When Ba2HfSTe2Se [Immm] (biaxially strained by +1.6% in the (010) plane) is calculated with HSE, the theoretical minimum direct energy gap is 0.885 eV, the E_strain is 4.744 meV/atom and the average of the two in-plane principal stresses (tension taken as positive) is 1.480 GPa.
We ran rVV10 on C6H3Cl3 [C2/c] (biaxially strained by -0.8% in the (001) plane) and found that its theoretical minimum direct energy gap is 3.497 eV.
We ran LDA on HfSi3C4 [P-4m2] and found that its theoretical minimum direct energy gap is 0.874 eV.
We ran r²SCAN on the gold bismuth telluride AuBiTe [C2/c] (biaxially strained by +1.6% in the (001) plane) and found that its theoretical minimum direct energy gap is 0.621 eV.
In the lab, unstrained CaTiO3 (orthorhombic perovskite, Pnma) shows a smallest direct gap of 3.5 eV (Gamma-Gamma, approximate). When tetragonal CaTiO3 [I4/mcm] (uniaxially strained by -1.5% along [001]) is calculated with HSE, the theoretical minimum direct energy gap is 3.832 eV, the directionally averaged hole effective mass (harmonic mean) is 1.718 mₑ, the E_strain is 2.803 meV/atom and the uniaxial stress σ (positive in tension) is -5.191 GPa.
We ran HSEsol on KBC [P63/mmc] and found that its theoretical minimum direct energy gap is 1.565 eV.
We ran GW (G₀W₀@HSE06) on the scandium tungsten nitride Sc2WN4 [Fddd] and found that its theoretical minimum direct energy gap is 1.871 eV.
We ran r²SCAN+D3(BJ) on Rb2Ag2SeTe [P-6m2] (with the lattice vectors of K2Ag2SeTe) and found that its theoretical minimum direct energy gap is 0.452 eV.
When RbAuS [Cmcm] (on the lattice of KAuS) is calculated with GW (G₀W₀@r²SCAN), the theoretical minimum direct energy gap is 3.511 eV.
When the potassium telluride K2Te [P4/nmm] is calculated with HSE, the theoretical minimum direct energy gap is 2.605 eV.
We ran r²SCAN+D3(BJ) on the (11-20) surface of MgMoN2 [P63/mmc] (7.2 Å film) and found that its theoretical minimum direct energy gap is 0.231 eV.
We ran LDA on KHBr2 [R-3m] (-3.6% uniaxial strain along [1-100]) and found that its theoretical minimum direct energy gap is 4.268 eV.
In experiments on Cu2O (Pn-3m), the band gap is 2.1 eV (direct). When the copper oxide Cu2O [P43212] is calculated with r²SCAN (remark: doubtful: the gap is so narrow that the bands may be crossed or inverted), the theoretical minimum direct energy gap is 0.334 eV.
When CH3Cl3Sn [Pnma] is calculated with HSE06+D3, the theoretical minimum direct energy gap is 5.336 eV.
We ran DSH+SOC on PbLaNaSeTe2 [Cmcm] and found that its theoretical minimum direct energy gap is 1.622 eV.
When SiP (Cmc21) is measured, the band gap is 1.71 eV. We ran r²SCAN+D3(BJ) on SiP [R3m] and found that its theoretical minimum direct energy gap is 2.196 eV.